First-principles data

LuNbC2 (R-3m, no. 166) was studied in a learned potential, at 300 K with vibrations, on a structure that the potential relaxed and DFT didn't, where its vibrationally corrected equilibrium volume at 300 K (machine learning interatomic potential) equals 12.57 A^3/atom.
Within a learned potential, at 300 K with vibrations, on a structure that the potential relaxed and DFT didn't, Sr2Pd3Ag (P63/mmc, no. 194) is found to have a vibrationally corrected equilibrium volume at 300 K (machine learning interatomic potential) of 20.87 A^3/atom.
Within a learned potential, at 300 K with vibrations, on a structure that the potential relaxed and DFT didn't, LaB2C2 (P4/mbm, no. 127) is found to have a vibrationally corrected equilibrium volume at 300 K (machine learning interatomic potential) of 11.54 A^3/atom. Experimentally, it has a volume of 11.55 Å³/atom (diffraction).
Within a learned potential, at 300 K with vibrations, on a structure that the potential relaxed and DFT didn't, LiZn12 (I4/mmm, no. 139) is found to have a vibrationally corrected equilibrium volume at 300 K (machine learning interatomic potential) of 15.84 A^3/atom.